First-principles data

Formula, Space group, System, observed, Method, Remark, Result
GeNb2O6, Cc, holes, -, r2SCAN + SOC, -, thermoelectric power (TEP) at 900 K with doping of 1e+18 per cubic centimetre 744 μV K⁻¹; thermoelectric power (TEP) at 900 K with doping of 1e+19 per cubic centimetre 546 μV K⁻¹; thermoelectric power (TEP) at 900 K with doping of 1e+20 per cubic centimetre 348 μV K⁻¹; thermoelectric power (TEP) at 900 K with doping of 1e+21 per cubic centimetre 155 μV K⁻¹
YZn5, F-43m, -, YZn5 (P6/mmm): volume 17.00 Å³/atom (diffraction), HSE06 hybrid DFT, -, mean atomic volume 17.7 Å³/atom
P4ON6, Pnnm, "N vacancy, site 8h at 0.18 0.88 0.3", -, r2SCAN with HSE06 band edges, further charges may be stable, unpaired-electron count n_unp at a net charge of +1 0.00; unpaired-electron count n_unp at a net charge of 0 1; unpaired-electron count n_unp at a net charge of -1 0.00; unpaired-electron count n_unp at a net charge of -2 1; unpaired-electron count n_unp at a net charge of -3 0.00
Mn5Fe(010) slab, Cmmm, -, -, r2SCAN meta-GGA, -, γ_surf 1.84 J m⁻²
BaCuBiAs(100) slab, P4/nmm, 6.5 Å thin film, -, HSE06 hybrid DFT, -, theoretical energy gap 0.00 eV
Be2CdHgTe4, I-4, -, -, PET-OMat-S+D3(BJ) (machine-learned potential), -, "lowest optical phonon frequency at Γ (imaginary shown as negative) 36.40 cm-1; κl,avg (300 K) 3.092 W/mK; phonon thermal conductivity κph in the plane normal to c at 300 K 3.345 W/mK; c-axis component of the lattice thermal conductivity tensor at 300 K 2.586 W/mK; κl,avg (300 K, no isotope scattering) 3.137 W/mK"
CoNiAl12, P-1, -, -, MEAM (force field), -, compression modulus 88 GPa
CuCdGaS3, Cm, -, -, HSE06 hybrid DFT, without LO-TO splitting, ω_max(Γ) 377 cm-1
V3W3Al2, R32, -, -, r2SCAN meta-GGA, "metallic, and in good metals electrons carry most of the heat", Pugh's ratio B/G 2.26; longitudinal speed of sound 5.63 km/s; transverse sound velocity 2.97 km/s; average acoustic velocity 3.32 km/s; Debye temp. 405 K; lower limit of lattice thermal conductivity 1.1 W/mK
Sc2BiSe, R-3m, -, -, HSEsol, -, N(E) within ~0.4 eV of EF 0.380 states/eV per atom
YPt2Sn, P63/mmc, -, -, r2SCAN meta-GGA, -, Pt–Sn nearest-neighbor distance 2.73 angstrom; Y–Pt nearest-neighbor distance 3.00 angstrom
Li2Ag2TiSe4, C222, -, -, r2SCAN+rVV10, -, theoretical minimum vertical band gap 1.545 eV
Bi2HfF11, Ibam, -, -, r2SCAN meta-GGA, -, Hf–F nearest-neighbor distance 2.08 angstrom; Bi–F nearest-neighbor distance 2.11 angstrom
MgTaVO6, P42nm, -, -, r2SCAN meta-GGA, -, energy above the convex hull 96 meV/atom; energy of cohesion 6.31 eV atom⁻¹; density 6.11 g cm⁻³; spin-orbit-corrected formation energy per atom -2.817 eV atom⁻¹
BiSb2, Cm, -, -, r2SCAN+rVV10, -, interband imaginary permittivity ε″ at 3 eV 11; interband imaginary permittivity ε″ at 5 eV 4.0
La2Pt4Ga3Sn, P-4m2, -, -, r2SCAN meta-GGA, -, average partial charge on lanthanum by Bader partitioning 1.68 e; average partial charge on platinum by Bader partitioning -1.30 e; average partial charge on gallium by Bader partitioning 0.45 e; average partial charge on tin by Bader partitioning 0.48 e